## ZrSnO4 (I41/a, #88), valence-band holes
HSE06 + spin-orbit coupling results
thermopower at 600 K for a doping level of 1e+18 cm⁻³: 850 uV/K
thermopower at 600 K for a doping level of 1e+20 cm⁻³: 455 uV/K
thermopower at 600 K for a doping level of 1e+21 cm⁻³: 268 uV/K

## Ti2Ta2C3 (C2/m), (001) surface, ending in Ti over C
r²SCAN results
E_vac − EF: 3.24 eV

## Mg3Au2Zn3 (Cmcm)
r²SCAN results
width of the hyperbolic region: 0.00 eV
mean interband ε″ (800–2500 nm): 62

## UNiSb2 (P4/nmm, #129)
r²SCAN results
remark: not the ground state; doubtful
mean atomic volume: 22.3 A^3/atom

## CuCdCl4 (C2/c, #15)
HSE results
computed energy gap: 2.97 eV

## TlNiMnSe3 (P21/m, #11)
r²SCAN results
ρ × λ (worst axis): 92.6 ×10⁻¹⁶ Ω m²
transport spin polarization Pt: 53 %

## BaTaH7 (P21, #4)
HSE results
computed min. direct gap: 2.05 eV
computed band gap with SOC: 2.00 eV
computed smallest direct gap including spin–orbit coupling (SOC): 2.04 eV

## ZnGaAlSe4 (I-4, #82)
r2SCAN + spin-orbit coupling results
SOC-induced split-off energy of the valence band: 0.38 eV
valence-band spin-splitting energy: 0.00 meV
conduction band spin-splitting energy: 0.00 meV
spin-splitting parameter α of the conduction band: 0.06 eV Å

## Ca4Mg3Cu (P4/mmm, #123)
r²SCAN results
Vzz(Cu): -0.24 ×10²¹ V/m²
electric field gradient asymmetry η at the copper nucleus: 0.00
magnitude of the Cu quadrupole coupling constant: 1.26 MHz
position of the highest-frequency peak in the copper NQR spectrum: 0.632 MHz

## Rb2P2S6 (Immm, #71), valence-band holes
HSE06 + spin-orbit coupling results
maximum S²σ/τ at 300 K: 15 ×10¹⁰ W/(m K² s)
maximum S²σ/τ at 600 K: 26 ×10¹⁰ W/(m K² s)
maximum S²σ/τ at 900 K: 35 ×10¹⁰ W/(m K² s)

## InB4As5 (Imm2, #44)
GGA-PBEsol results
density of states within about 0.4 eV of the Fermi energy: 0.099 states/eV per atom
maximum phonon frequency at Γ (simulation cell): 666.3 cm^-1

## YbAgSn (P-6m2, #187)
r²SCAN results
K0: 62 GPa

## Y5Ru2Rh (I4/mcm, #140)
r²SCAN results
absorptive part of the interband relative permittivity at 3 eV: 17
absorptive part of the interband relative permittivity at 5 eV: 4.7

## TcP3 (Pnma, #62), conduction electrons
HSE06 + spin-orbit coupling results
maximum S²σ/τ at 300 K: 9.2 ×10¹⁰ W/(m K² s)
maximum S²σ/τ at 600 K: 33 ×10¹⁰ W/(m K² s)
maximum S²σ/τ at 900 K: 61 ×10¹⁰ W/(m K² s)

## SrMoO4 (Cmcm)
r²SCAN results
Vzz(Sr): -4.77 ×10²¹ V/m²
electric field gradient asymmetry η at the strontium nucleus: 0.22
magnitude of the Sr quadrupole coupling constant: 35.2 MHz
position of the highest-frequency peak in the strontium NQR spectrum: 5.84 MHz
Vzz(Mo): -3.37 ×10²¹ V/m²
electric field gradient asymmetry η at the molybdenum nucleus: 0.20
lab value: SrMoO4 (I41/a): quadrupole coupling = 22.8 MHz (for Sr, for ⁸⁷Sr, by nuclear magnetic resonance, on a powder)

## AlTaO4 (C2/m), interstitial Al
HSE results
charge-state transition level (3+/2+) referenced to the VBM: 3.17 eV
charge-state transition level (3+/2+) under the CBM: 2.57 eV
charge-state transition level (2+/+) referenced to the VBM: 3.87 eV
charge-state transition level (2+/+) under the CBM: 1.87 eV
charge-state transition level (+/−) referenced to the VBM: 5.15 eV
charge-state transition level (+/−) under the CBM: 0.59 eV